DFT results

According to r2SCAN, GaAg₆Mg [P4/mmm] has an energy above the ground-state hull of 21 meV/atom, a cohesive energy of the solid of 2.77 eV per atom, a DOS at EF of 0.26 per eV per atom, a bare linear specific-heat coefficient γb of 4.96 mJ/(mol K²) and a volumetric mass density of 8.96 g/cm^3.
According to PBEsol+DMFT, C40 TiSi₂ (at 1.5 GPa) has a Sommerfeld coefficient γ of 3.210 mJ/(mol K²). As measured, TiSi2 (Fddd) has a Sommerfeld coefficient of 3.36 mJ/(mol K²) (from 1.6 to 22 K, from the heat capacity, on a single crystal).
According to r2SCAN, Al₅SrBa₄Ge [P6̄m2] has an energy above the ground-state hull of 13 meV/atom, a cohesive energy of the solid of 3.27 eV per atom, a DOS at EF of 0.25 per eV per atom, a bare linear specific-heat coefficient γb of 6.4 mJ/(mol K²) and a volumetric mass density of 4.16 g/cm^3.
According to r2SCAN, LiNO₃ [R3̄c] has a vibrational entropy at 50 K of 3.5 J/(mol K), a vibrational entropy at 100 K of 19.0 J/(mol K), a vibrational entropy at 200 K of 53.5 J/(mol K), a vibrational entropy at 298 K of 82.0 J/(mol K), a vibrational entropy at 600 K of 145.5 J/(mol K) and a vibrational entropy at 1000 K of 202.0 J/(mol K). When it is measured, the standard entropy is 90 J/(mol K) (298 K).
At the PET-OMat, harmonic, on a structure that the potential relaxed and DFT didn't level, Co₃NiS₄ [P3̄m1] shows a MLIP ratio of the top to the bottom of the first phonon gap (1 if gapless) of 1.02, a MLIP zero-point energy E_ZPE of 47.7 meV/atom and a vibrational entropy at 298 K from a machine-learning potential of 190.4 J/(mol K).
According to PBEsol+DMFT, V₆O [P3̄1m] (on the lattice of Ti6O) has a Sommerfeld coefficient γ of 56.686 mJ/(mol K²).
According to r2SCAN, PtP₂O₆ [Pmna] has a CV at 50 K of 24.3 J/(mol K), a CV at 100 K of 54.0 J/(mol K), a CV at 200 K of 104.4 J/(mol K), a CV at 298 K of 138.6 J/(mol K), a CV at 600 K of 189.9 J/(mol K) and a CV at 1000 K of 209.7 J/(mol K).
According to r2SCAN, Ga₅Cu₃La₂ [P4̄m2] has an energy above the ground-state hull of 74 meV/atom, a cohesive energy of the solid of 3.86 eV per atom, a DOS at EF of 0.38 per eV per atom, a bare linear specific-heat coefficient γb of 9.0 mJ/(mol K²) and a volumetric mass density of 7.19 g/cm^3.
According to r2SCAN, harmonic, at constant volume, CuNb₂Hf [C2/m] has a harmonic vibrational heat capacity at 298 K calculated with r2SCAN of 96.0 J/(mol K).
At the PBEsol+DMFT level, ZnCuCa₂O₄ [P4/mmm] (remark: doubtful: the run may have ended in a false, metastable or unconverged electronic or spin state) shows a Sommerfeld coefficient γ of 6.816 mJ/(mol K²).
At the r2SCAN level, Mo₁₀Si₅P [I422] shows an energy above the ground-state hull of 44 meV/atom, a cohesive energy of the solid of 5.57 eV per atom, a DOS at EF of 0.64 per eV per atom, a bare linear specific-heat coefficient γb of 24.2 mJ/(mol K²) and a volumetric mass density of 8.31 g/cm^3.
At the PBEsol+DMFT level, VHfSi [P4/nmm] shows a Sommerfeld coefficient γ of 3.405 mJ/(mol K²).
According to r2SCAN, SrRh6Bi4 [P-6m2] has an energy above the ground-state hull of 62 meV/atom, a cohesive energy of the solid of 4.19 eV per atom, a DOS at EF of 0.51 per eV per atom, a bare linear specific-heat coefficient γb of 13.2 mJ/(mol K²), a volumetric mass density of 11.64 g/cm^3 and a formation enthalpy with spin-orbit coupling of -0.171 eV per atom.
At the r2SCAN level, Cu₂RuLa₈ [C2/m] shows an energy above the ground-state hull of 66 meV/atom, a cohesive energy of the solid of 4.25 eV per atom, a DOS at EF of 0.98 per eV per atom, a bare linear specific-heat coefficient γb of 25.4 mJ/(mol K²) and a volumetric mass density of 6.80 g/cm^3.
According to r2SCAN, Ti2NbNi2Zn2 [R-3m] has an energy above the ground-state hull of 120 meV/atom, a cohesive energy of the solid of 4.22 eV per atom, a DOS at EF of 0.64 per eV per atom, a bare linear specific-heat coefficient γb of 10.57 mJ/(mol K²) and a volumetric mass density of 7.14 g/cm^3.
According to r2SCAN, Ir₃Fe₅ [Cmmm] has an energy above the ground-state hull of 11 meV/atom, a cohesive energy of the solid of 5.76 eV per atom, a DOS at EF of 0.30 per eV per atom, a bare linear specific-heat coefficient γb of 5.60 mJ/(mol K²), a volumetric mass density of 13.46 g/cm^3 and a formation enthalpy with spin-orbit coupling of -0.167 eV per atom.
According to r2SCAN, GaAlO3 [Pna21] has a CV at 50 K of 6.5 J/(mol K), a CV at 100 K of 25.5 J/(mol K), a CV at 200 K of 62.5 J/(mol K), a CV at 298 K of 86.0 J/(mol K), a CV at 600 K of 112.0 J/(mol K) and a CV at 1000 K of 120.0 J/(mol K).
At the r2SCAN level, GaMo₂Ti [Ama2] shows an energy above the ground-state hull of 48 meV/atom, a cohesive energy of the solid of 4.96 eV per atom, a DOS at EF of 0.97 per eV per atom, a bare linear specific-heat coefficient γb of 9.16 mJ/(mol K²) and a volumetric mass density of 8.42 g/cm^3.
At the PET-OMAD-S (machine-learned potential) level, PbSi3O8 [P2/m] shows a softest optical mode frequency at q = 0 (negative if unstable) of 141.4 cm⁻¹, an average linear CTE at 300 K of 4.404 ppm/°C, a thermodynamic Grüneisen parameter γth at 300 K of 1.018, a heat capacity at 300 K under constant pressure of 196.8 J/(mol K) and an entropy S at T = 298.15 K of 159.4 J/(mol K).
At the PBEsol+DMFT level, a (100) film of Al₈W₃ (about 13 Å thick ({320} on the underlying tetragonal axes), with Co for the outermost Al) shows a Sommerfeld coefficient γ of 28.68 mJ/(mol K²).
At the r2SCAN+rVV10 level, PaHSeI [R3m] shows an energy above the ground-state hull of 0.0 meV/atom, a cohesive energy of the solid of 4.51 eV per atom, a DOS at EF of 0.47 per eV per atom, a bare linear specific-heat coefficient γb of 4.40 mJ/(mol K²), a volumetric mass density of 7.37 g/cm^3 and a formation enthalpy with spin-orbit coupling of -1.173 eV per atom.
At the r2SCAN level, TiScN₂ [P4/mmm] shows an energy above the ground-state hull of 37 meV/atom, a cohesive energy of the solid of 6.60 eV per atom, a DOS at EF of 0.28 per eV per atom, a bare linear specific-heat coefficient γb of 2.64 mJ/(mol K²) and a volumetric mass density of 4.85 g/cm^3.
At the r2SCAN+rVV10 level, amorphous Ge₃₆Te₃₁Si₁₇Sb₁₆ (remark: a learned potential made the glass) shows a phonon entropy Sph (T = 300 K) of 4.75 k_B per atom and an energy of zero-point motion of 29.1 meV/atom.
At the r2SCAN level, LaZrTaIr2 [I-4m2] shows an energy above the ground-state hull of 7 meV/atom, a cohesive energy of the solid of 7.14 eV per atom, a DOS at EF of 0.55 per eV per atom, a bare linear specific-heat coefficient γb of 6.45 mJ/(mol K²), a volumetric mass density of 12.05 g/cm^3 and a formation enthalpy with spin-orbit coupling of -0.779 eV per atom.
At the r2SCAN level, LaY6Al2 [C2/m] shows an energy above the ground-state hull of 46 meV/atom, a cohesive energy of the solid of 4.16 eV per atom, a DOS at EF of 0.53 per eV per atom, a bare linear specific-heat coefficient γb of 11.25 mJ/(mol K²) and a volumetric mass density of 4.46 g/cm^3.
At the r2SCAN, harmonic, at constant volume level, ZrSn3O8 [Pmmm] shows a harmonic vibrational heat capacity at 298 K calculated with r2SCAN of 224 J/(mol K).
At the r2SCAN level, Mo₂Ti [Fmmm] shows an energy above the ground-state hull of 89 meV/atom, a cohesive energy of the solid of 5.37 eV per atom, a DOS at EF of 0.96 per eV per atom, a bare linear specific-heat coefficient γb of 6.78 mJ/(mol K²) and a volumetric mass density of 8.41 g/cm^3.
According to r2SCAN, Ga₃CuY₄ [P4/mmm] has an energy above the ground-state hull of 81 meV/atom, a cohesive energy of the solid of 4.16 eV per atom, a DOS at EF of 0.60 per eV per atom, a bare linear specific-heat coefficient γb of 11.36 mJ/(mol K²) and a volumetric mass density of 5.84 g/cm^3.
At the r2SCAN level, Zr₇₅Ti₁₈Si₇ glass (remark: a learned potential made the glass; some cells are partly ordered) shows a phonon entropy Sph (T = 300 K) of 4.44 k_B per atom and an energy of zero-point motion of 27.9 meV/atom.
At the r2SCAN level, Al₂Ag₂Mg [C2/m] shows an energy above the ground-state hull of 54 meV/atom, a cohesive energy of the solid of 3.00 eV per atom, a DOS at EF of 0.24 per eV per atom, a bare linear specific-heat coefficient γb of 2.85 mJ/(mol K²) and a volumetric mass density of 5.61 g/cm^3.
According to r2SCAN, SnMn [P6/mmm] has an energy above the ground-state hull of 10 meV/atom, a cohesive energy of the solid of 3.29 eV per atom, a DOS at EF of 0.41 per eV per atom, a bare linear specific-heat coefficient γb of 1.94 mJ/(mol K²), a volumetric mass density of 7.18 g/cm^3 and a formation enthalpy with spin-orbit coupling of -0.041 eV per atom.
At the r2SCAN level, Sr₃P₃N₇ [P2/c] shows a vibrational entropy at 50 K of 16 J/(mol K), a vibrational entropy at 100 K of 58 J/(mol K), a vibrational entropy at 200 K of 146 J/(mol K), a vibrational entropy at 298 K of 221 J/(mol K), a vibrational entropy at 600 K of 395 J/(mol K) and a vibrational entropy at 1000 K of 546 J/(mol K).